Q: What does r2SCAN give for the (110) Fe<sub>4</sub>PtPd<sub>2</sub>Ni<sub>3</sub> surface in P4mm (3.7 Å film)?
A: The avg. NN distance r<sub>NN</sub> is 2.438 Å, the geometric slab thickness excluding atomic radii is 2.393 Å and the minimum atomic pair distance r<sub>min</sub> is 2.362 Å.

Q: What does WC give for Sn4CO in P2/m?
A: The formation energy from the elements is 0.1 eV per atom.

Task: estimate the r2SCAN result for the (100) NaLi<sub>2</sub>CrO<sub>4</sub> surface in I-42m (10.0 Å film).
Answer: E<sub>vac</sub> − E<sub>VBM</sub> 4.8 eV

Task: estimate the r2SCAN result for LaZn<sub>3</sub>P<sub>3</sub> in P6<sub>3</sub>/m.
Answer: ν of the strongest IR band 321 cm-1, intensity of the strongest IR band 1384 km/mol, total IR intensity 3788 km/mol and wavenumber of the highest-lying longitudinal polar phonon 379 cm-1

Q: What does r2SCAN give for In<sub>4</sub>PSb<sub>3</sub> in R3m (-0.75% uniaxial strain along [0001])?
A: The avg. transverse strain ε<sub>T</sub> is 0.178 %.

Q: What does r2SCAN give for VW<sub>14</sub>Mo in Cmmm?
A: The closest V–W contact distance is 2.71 Å, the closest W–Mo contact distance is 2.72 Å and the shortest W–W distance is 2.72 Å.

Q: What does r2SCAN give for YZr3 in Pmmn?
A: The formation energy from the elements is 0.1 eV per atom.

Task: estimate the r²SCAN+rVV10 result for K<sub>2</sub>Cu<sub>2</sub>PdBr<sub>6</sub> in C2/m.
Answer: effective mass of electrons along the crystallographic b axis 1.0 m₀ and effective electron mass in the c direction 3.1 m₀

Task: estimate the r2SCAN result for the (001) CaRhBN surface in P4/nmm (top layer CaN, then B).
Answer: outward displacement of the outermost Ca atoms relative to the slab centre -0.04 Å and outward displacement of the outermost N atoms relative to the slab centre 0.01 Å

Task: estimate the r²SCAN+U result for Na<sub>2</sub>LiCeI<sub>6</sub> in R3.
Answer: VB1–VB2 splitting in the spin channel of the VBM 0.50 eV and ΔE to VB top of opposite spin 0.48 eV

Q: What does r²SCAN shifted to the HSE06 gap give for Rb<sub>2</sub>PaMoO<sub>6</sub> in I4/mmm?
A: The computed absorption onset relative to the band gap is 0.36 eV, the direct optical absorption onset E<sub>onset</sub> at 10 μm⁻¹ is 2.66 eV, the coefficient of direct absorption for 589 nm light is 2.4 per μm and the ideal PCE at 0.5 μm absorber thickness (direct transitions only) is 15.5 %.

Task: estimate the r2SCAN result for KCuMnSe<sub>2</sub>S in Cmcm.
Answer: number of electrons in occupied 3p states per K atom 6.0, E<sub>F</sub>-referenced center of mass of the occupied K 3p partial DOS -14.03 eV, number of electrons in occupied 3d states per Cu atom 9.6, E<sub>F</sub>-referenced center of mass of the occupied Cu 3d partial DOS -2.53 eV, number of electrons in occupied 3d states per Mn atom 5.3 and E<sub>F</sub>-referenced center of mass of the occupied Mn 3d partial DOS -3.51 eV

Task: estimate the r2SCAN result for W2B in I4/mcm.
Answer: formation energy from the elements -0.3 eV per atom
Experimentally, it has a formation enthalpy of -65.3 kJ/mol, or -0.226 eV/atom (tetragonal C16 CuAl2-type, 298 K).

Q: What does HSE06 give for Tl3LaTm2Se6 in C2/m (remark: 4f levels left out)?
A: The computed smallest direct gap is 2.08 eV, the computed SOC-corrected band gap is 1.71 eV and the computed minimum direct band gap with spin-orbit coupling is 1.94 eV.

Task: estimate the r2SCAN result for Mg<sub>2</sub>InPN<sub>4</sub> in Pmn2<sub>1</sub>.
Answer: maximum longitudinal piezoelectric coefficient e<sub>33</sub>* 1.23 C m⁻², largest longitudinal piezoelectric modulus d 6.1 pC/N, maximum shear piezoelectric coefficient d 8.4 pC/N, absolute value of the hydrostatic piezoelectric charge coefficient 0.1 pC/N, maximum g<sub>33</sub> over all directions 61.6 mV m/N and largest electromechanical coupling k_t² 5.6 %

Task: estimate the r2SCAN result for Sr<sub>4</sub>CaMg<sub>5</sub> in P4/mmm.
Answer: Sr 4d projected DOS at the Fermi level (states/eV per Sr atom) 1.04 and Ca 3d projected DOS at the Fermi level (states/eV per Ca atom) 0.86

Q: What does r²SCAN+U give for UNb2O7 in Cmcm?
A: The mean atoms-in-molecules (AIM) charge on U is 2.73 e, the mean atoms-in-molecules (AIM) charge on Nb is 2.86 e and the mean atoms-in-molecules (AIM) charge on O is -1.21 e.

Task: estimate the r2SCAN result for Ag<sub>5</sub>Zn<sub>2</sub>Al<sub>2</sub> in P-1.
Answer: single-crystal elastic constant C44 41.1 GPa, single-crystal elastic constant C55 25.5 GPa, single-crystal elastic constant C66 28.8 GPa, single-crystal elastic constant C14 6.9 GPa and single-crystal elastic constant C16 -11.2 GPa

Task: estimate the r2SCAN result for TbS2 in P21/c (at 300 K).
Answer: phonon frequency below which 50% of the heat is carried 51 cm-1 and phonon frequency below which 90% of the heat is carried 133 cm-1

Task: estimate the r2SCAN result for Sr<sub>2</sub>Cu<sub>2</sub>TeSF<sub>2</sub> in P4mm.
Answer: incompressibility 65 GPa

Q: What does r2SCAN give for K<sub>3</sub>Cr<sub>11</sub>S<sub>18</sub> in C2/m (at 600 K)?
A: The size of cubic forces relative to harmonic forces in per cent for classical thermal motion is 23, the four-phonon scattering as a percentage of all scattering of heat-carrying phonons is 22 and the wave-like tunneling share of κ<sub>L</sub> in percent is 17.

Task: estimate the PBEsol result for ScTiCo<sub>2</sub> in Cmmm.
Answer: average volume per atom 14 A^3/atom

Q: What does r²SCAN+SOC give for electrons in Cu2InGaSe4 in I-4 (remark: The undoped crystal's own electrons and holes change the coefficient by 10 μV/K or more up to 10¹⁸ per cm³ at 600 K and up to 10¹⁹ at 900 K, and the second set's often at heavier doping and lower temperature too. Those values hang on the gap, and on giving electrons and holes the same relaxation time. r2SCAN usually makes a gap too narrow. HSE06 gives these bands a gap of 1.03 eV)?
A: The maximum S²σ/τ at 900 K for abs(S) ≥ 100 μV/K is 4.6 ×10¹⁰ W/(m K² s).

Q: What does r2SCAN give for V<sub>3</sub>Mn<sub>2</sub>Ga<sub>2</sub> in R-3m?
A: The incompressibility is 117 GPa.

Task: estimate the r2SCAN result for SrCa<sub>4</sub>Pd<sub>5</sub> in P4/mmm.
Answer: (ρλ)_max (worst transport axis) 24.4 ×10⁻¹⁶ Ω m²

Task: estimate the r²SCAN+rVV10 result for cubic CdSe (110) deposited on tetragonal CuAlS<sub>2</sub> (110).
Answer: work per unit area to separate the interface into two free surfaces 0.50 J/m², shortest interatomic distance across the interface 2.50 Å and interface dipole Δ -0.50 eV

Q: What does r²SCAN+rVV10 give for K<sub>2</sub>TcBr<sub>6</sub> in Fm-3m?
A: The closest Tc–Br contact distance is 2.51 Å and the closest K–Br contact distance is 3.64 Å.

Q: What does r2SCAN give for B2 MgAg?
A: The intrinsic resistivity at 300 K is 4 μΩ-cm.
In experiments on it, the resistivity is 4.873 μΩ cm.

Task: estimate the r2SCAN result for MgPdAu in Cm.
Answer: incompressibility 125 GPa

Task: estimate the WC result for Se substituting for Ni in wolframite-type NiMoO4 in P2/c (1 in 4) (remark: not the ground state).
Answer: computed largest E<sub>g</sub> near the Fermi energy 0.283 eV and computed energy gap between occupied and unoccupied states 0.000 eV
Measurements on undoped NiMoO4 (P2/c) find a band gap of 1.7 eV (polycrystal, 295 K, optical reflectance edge).

Task: estimate the BEEF-vdW result for EuAgTeF in P4/nmm.
Answer: largest single-site spin moment (m<sub>max</sub>) 6.683 μ_B

Task: estimate the r2SCAN result for TiTaMo in P3m1.
Answer: Ti-site V<sub>zz</sub> 0.12 ×10²¹ V/m², quadrupole asymmetry parameter for titanium 0.00, absolute value of eQV_zz/h at the titanium nucleus 0.721 MHz, highest NQR transition frequency for Ti 0.154 MHz, Ta-site V<sub>zz</sub> -5.70 ×10²¹ V/m² and quadrupole asymmetry parameter for tantalum 0.00